compound, symmetry, case, measured, theory, remark, result
hexagonal V4NiGaC2, P-6m2, -, -, r2SCAN meta-GGA, -, nearest neighbours (V–C) 2.00 Å; nearest neighbours (V–Ni) 2.54 Å; nearest neighbours (V–Ga) 2.69 Å
orthorhombic ScRh3In2, Cmmm, -, -, r2SCAN meta-GGA, -, energy of formation -0.78 eV/atom
monoclinic HfMo3N4, C2/m, -1% [001] uniaxial strain, -, GGA-PBEsol, -, calculated band gap 0.00 eV
La2SiP4, P21/m, -, -, r2SCAN meta-GGA, -, wavelength (dip in reflectance) 610 nm; reflectance (dip in reflectance) 32 %
orthorhombic SmScO3, Pnma, -, "SmScO3 (Pnma): optical gap = 5.55 eV (from extrapolating the direct absorption edge, at an unstated temperature, by spectroscopic ellipsometry, on a film)", HSE06 hybrid DFT, 4f levels left out, calculated least direct gap 6.23 eV
rhombohedral Sc8Si3AsTe4, R-3m, -, -, r2SCAN meta-GGA, -, wavelength (dip in reflectance) 520 nm; reflectance (dip in reflectance) 37 %
orthorhombic BaHgSe2, Pmc21, "point defect Hg(Ba), crystallographic site 2a located at 0, 0.39, 0.32", -, r²SCAN+rVV10 with HSE06 band edges, -, zero phonon line (electron capture at charge +2) 1.07 eV; classical barrier to nonradiative capture (electron capture at charge +2) 0.00 eV
tetragonal LaBiV2O8, I-4m2, -, -, r2SCAN meta-GGA, -, elastic constant (C11) 194 GPa; elastic constant (C12) 44.9 GPa; elastic constant (C13) 84.2 GPa; elastic constant (C33) 288 GPa; elastic constant (C44) 33.9 GPa; elastic constant (C66) 7.7 GPa
wurtzite GaN, -, "interstitial iron diffusion, q=+2, unpaired electrons: 4", -, r2SCAN meta-GGA, -, migration barrier (within the (0 0 1) plane) 0.98 eV; upper bound on the migration barrier (in all three dimensions) 1.42 eV
cubic Mg3ZnTe4, P-43m, -, -, r2SCAN meta-GGA, -, lowest optical phonon at the zone centre (negative if imaginary) 57.91 cm⁻¹
monoclinic CrP4O12, P21, -, -, r²SCAN+U, -, "electrons per atom (filled shells, Cr 3d) 3.9; band centre from the valence band top (filled shells, Cr 3d) -3.06 eV; electrons per atom (filled shells, P 3p) 1.1; band centre from the valence band top (filled shells, P 3p) -6.07 eV; electrons per atom (filled shells, O 2p) 4.9; band centre from the valence band top (filled shells, O 2p) -3.34 eV"
orthorhombic Y2Sn, Pnma, -, -, r2SCAN meta-GGA, -, density 5.79 g/cm³; energy above competing phases 71 meV/atom; cohesive energy 4.53 eV/atom; states at Fermi level 0.48 per eV per atom